When Tl2CaPaS4 in P2/m is calculated with r²SCAN+rVV10, the nearest neighbours (Pa–S) is 2.68 Å, the nearest neighbours (Ca–S) is 2.82 Å and the nearest neighbours (Tl–S) is 3.17 Å.

When Ca2IrPd3Sn4 in P-4m2 is calculated with r²SCAN, the formation energy is -0.64 eV per atom.

When an orthorhombic CaAg(001)/cubic BAs(111)A stack, lattice match 3 is calculated with r²SCAN+rVV10 (remark: this method failed a lab check: work of separation), the work of separation is 2.41 J/m².

We ran r²SCAN on Rb2GdIrO6 in Fm-3m and found that its unscreened plasma energy of free electrons is 1.37 eV, its lowest plasmon is 0.58 eV, its width of clear window above plasmon is 0.00 eV, its sunlight absorbed by an opaque piece is 68 %, its daylight through a 10 nm film is 42 % and its mean interband ε2 from 800 to 2500 nm is 5.6.

We ran r²SCAN+rVV10 on ZrNiAuAl(10-10) surface in P-3m1 (14.7 Å thick) and found that its work function is 3.89 eV.

When Lu2ZrWRu4(01-18) surface in R-3m is calculated with r²SCAN, the work function is 4.01 eV.

We ran HSE06 on a randomly substituted solid solution of Mg0.125Zn0.875SiP2 in I-42d and found that its theoretical band gap is 2.00 eV.

We ran r²SCAN on KNaSO4 in P-3m1 and found that its hole mass (in the ab plane) is 6.4 m_e and its hole mass (along c) is 6.5 m_e.

We ran r²SCAN on LaYMgAg in F-43m and found that its states at the Fermi level per eV per atom of its element (La 5d) is 1.76, its states at the Fermi level per eV per atom of its element (La 4f) is 0.12, its states at the Fermi level per eV per atom of its element (Y 4d) is 1.39 and its states at the Fermi level per eV per atom of its element (Ag 4d) is 0.14.

We ran r²SCAN+rVV10 on KNaTiO3 in C2/c and found that its lattice thermal conductivity in its best direction at 300 K by the Boltzmann equation in r2SCAN is 6.62 W/(m K).

When YPd5S in P4/mmm is calculated with r²SCAN, the shear modulus is 39.0 GPa, the Young's modulus is 107 GPa, the Poisson ratio is 0.37, the density is 9.36 g/cm³, the hydrostatic bulk modulus is 139 GPa and the universal anisotropy index is 0.75.

When RuSi4P4 in P1 is calculated with r²SCAN, the shear modulus is 96.1 GPa, the Young's modulus is 231 GPa, the Poisson ratio is 0.20, the density is 3.70 g/cm³, the hydrostatic bulk modulus is 128 GPa and the universal anisotropy index is 0.51.

We ran r²SCAN on La3SbO7 in Cmcm and found that its energy above hull is 0.0 meV/atom, its cohesive energy is 6.27 eV/atom, its density is 6.53 g/cm³ and its formation energy with spin-orbit coupling is -3.155 eV/atom.

We ran AM05 on SrNiP in P-6m2 and found that its formation energy is -0.85 eV per atom.

When Cu3ZnTe4 in P-43m is calculated with r²SCAN, the interband ε2 (0.5 eV) is 97, the interband ε2 (0.75 eV) is 33, the interband ε2 (1 eV) is 9.7, the interband ε2 (1.25 eV) is 5.1, the interband ε2 (1.5 eV) is 2.6 and the interband ε2 (2 eV) is 1.2.

We ran r²SCAN+rVV10 with HSE06 band edges on interstitial H (H_i) in Ba5Sb4 in Cmce and found that its transition level above valence band (+1/0) is 0.35 eV, its transition level below conduction band (+1/0) is 0.37 eV, its transition level above valence band (0/-1) is 0.61 eV and its transition level below conduction band (0/-1) is 0.12 eV.

When FePd3As2 in C2/m is calculated with r²SCAN, the states at the Fermi level is 0.28 per eV per atom.

We ran r²SCAN+rVV10 on Ba2ZnGeO in P21/m and found that its formation energy is -1.40 eV per atom.

When Mg on In's site in AgInW2O8 in P2/c is calculated with r²SCAN with HSE06 band edges (remark: further charges may be stable), the unpaired electrons (charge 0) is 1 and the unpaired electrons (charge -1) is 0.00.

When ordered TiPtSn0.5Ge0.5 in Pm is calculated with r²SCAN shifted to the HSE06 gap, the refractive index at long wavelengths is 4.06, the electronic permittivity is 16.5, the refractive index at 589 nm is 5.72, the birefringence at long wavelengths is 0.006, the birefringence at 589 nm is 0.089 and the onset of direct absorption at 1 per μm is 1.92 eV.

We ran r²SCAN+rVV10 on Ca3MgNi2 in C2/m and found that its width of hyperbolic range is 0.00 eV and its mean interband ε2 from 800 to 2500 nm is 30.

When KBi(CO3)2 in C2/c is calculated with r²SCAN, the mean Bader charge (K) is 0.89 e, the mean Bader charge (Bi) is 2.15 e, the mean Bader charge (C) is 2.34 e and the mean Bader charge (O) is -1.29 e.

When NaCdAsO4 in I-4 is calculated with r²SCAN, the density is 3.965 g/cm³, the mean distance to the nearest neighbour is 1.849 Å, the lattice constant a is 4.926 Å, the lattice constant c is 9.471 Å and the mean distance from the Cd site to its 4 nearest neighbours is 2.168 Å.

When TiMoPt4Ag2 in P-4m2 is calculated with SevenNet-0 (machine-learned potential), the volume is 16.0 Å³ per atom.

When Fe4Co8GaSi3 in R-3m is calculated with r²SCAN, the net magnetic moment is 1.44 μB per atom.

We ran r²SCAN on MgGaSn4 in P21/c and found that its interband ε2 (0.5 eV) is 212, its interband ε2 (0.75 eV) is 120, its interband ε2 (1 eV) is 86, its interband ε2 (1.25 eV) is 61, its interband ε2 (1.5 eV) is 47 and its interband ε2 (2 eV) is 26.

When BaO3(011) surface in Aea2 (terminated by a half-occupied layer of Ba over a half-occupied layer of O and O, from the bulk band edges) is calculated with r²SCAN, the surface ionization energy is 3.59 eV.

We ran GLLB-SC on chalcopyrite-type zinc tin diphosphide (uniaxial [110] strain of +3%) and found that its theoretical smallest direct gap is 1.411 eV. Experimentally, unstrained ZnSnP2 (I-42d) has a band gap of 1.66 eV (298 K, direct).

When Hf2TaSi2(100) surface in P4/mbm (13.6 Å thick) is calculated with r²SCAN+rVV10, the surface energy is 3.07 J/m².

We ran r²SCAN on Li4(OH)3Br in P2_1/m and found that its isochoric specific heat at 298 K is 1.14 J/(g K).

We ran r²SCAN with spin–orbit coupling on CuIn2AsS2 in I-4m2 (remark: The undoped crystal's own electrons and holes change the coefficient by 10 μV/K or more up to 10¹⁹ per cm³ at 300 K, up to 10²⁰ at 600 K and up to 10²⁰ at 900 K, and the second set's often at heavier doping and lower temperature too. Those values, of which some even have their sign reversed, hang on the overlap, and on giving electrons and holes the same relaxation time. r2SCAN can close a real gap) and found that its undoped conductivity over relaxation time (600 K) is 2.1 ×10¹⁸ per Ω m s and its undoped conductivity over relaxation time (900 K) is 4.0 ×10¹⁸ per Ω m s.

When stannite-type Cu2HgGeS4 is calculated with PET-OMAD-S (machine-learned potential), the volume is 19.4 Å³ per atom. Experiment gives it a volume of 19.84 Å³/atom (diffraction).